Simulation summary

compound & space group & case & lab value & method & V/N [Å³ per atom] \\
\hline
B20 PtAl & P213 & - & - & PBEsol & 14.4 \\
Zr2N2S & P-3m1 & - & volume = 14.43 Å³/atom (diffraction) & r²SCAN & 14.6 \\
NaCl-type rubidium iodide & - & - & volume = 49.47 Å³/atom (diffraction) & PBEsol & 48.6 \\
RbScOSe & Pmm2 & - & - & PBEsol & 26.1 \\
beta-tin & I4$_{1}$/amd & (001) in-plane biaxial strain of +1% & unstrained Sn (I41/amd): volume = 27.06 Å³/atom (298 K, diffraction) & PBEsol & 27.2 \\
ordered GeBr$_{0.5}$Cl$_{1.5}$ & P2$_{1}$ & - & - & optB88-vdW & 27.1 \\
Pt$_{2}$RhSi & P4/mmm & without spin polarization & - & r²SCAN & 14.1 \\
rhombohedral antimony & - & - & volume = 29.99 Å³/atom (78 K, diffraction) & PET-OMAD-S (machine-learned potential) & 29.8 \\
BeWN$_{2}$ & P-6m2 & - & - & r²SCAN & 10.3 \\
CdMg$_{3}$ZnO$_{5}$ & Cm & - & - & PBE & 13.1 \\
2H-germanium & - & at 1.5 gigapascals & Ge (Fd-3m) at ambient pressure: volume = 22.63 Å³/atom (diffraction) & r²SCAN & 22.4 \\
Tb$_{2}$HgTl$_{3}$ & Cmmm & - & - & r²SCAN & 26.2 \\
Mo$_{2}$Co & Fm-3m & - & - & LDA & 14.9 \\
Mn$_{3}$Pt$_{5}$ & Im-3m & - & - & r²SCAN & 14.9 \\
InTe & C2/m & - & InTe (Fm-3m): volume = 29.22 Å³/atom (diffraction) & r²SCAN+rVV10 & 34.8 \\
Nb2C & P-3m1 & - & - & PBE & 14.2 \\
NaAuTe & Pnma & - & NaAuTe (P63/mmc): volume = 25.54 Å³/atom (diffraction) & r²SCAN & 30.2 \\
Na$_{2}$HgO$_{2}$ & I4/mmm & - & volume = 15.58 Å³/atom (diffraction) & PBE & 16.2 \\
ScCuS$_{2}$ & P3m1 & - & volume = 18.40 Å³/atom (diffraction) & PET-OMAD-S (machine-learned potential) & 17.5 \\
Cs$_{2}$PtAt$_{6}$ & I4/mmm & - & - & r²SCAN+rVV10 & 43.0 \\
ordered WGe$_{0.5}$Si$_{0.5}$ & P-6m2 & - & - & PBE & 15.6 \\
SrCu$_{2}$Sn$_{2}$ & P4/nmm & - & - & r²SCAN & 22.1 \\
MgCdTe2 & P3m1 & - & - & PBEsol+D3(BJ) & 32.4 \\
Na$_{2}$Sn$_{3}$ & P4$_{1}$32 & - & - & r²SCAN & 29.3 \\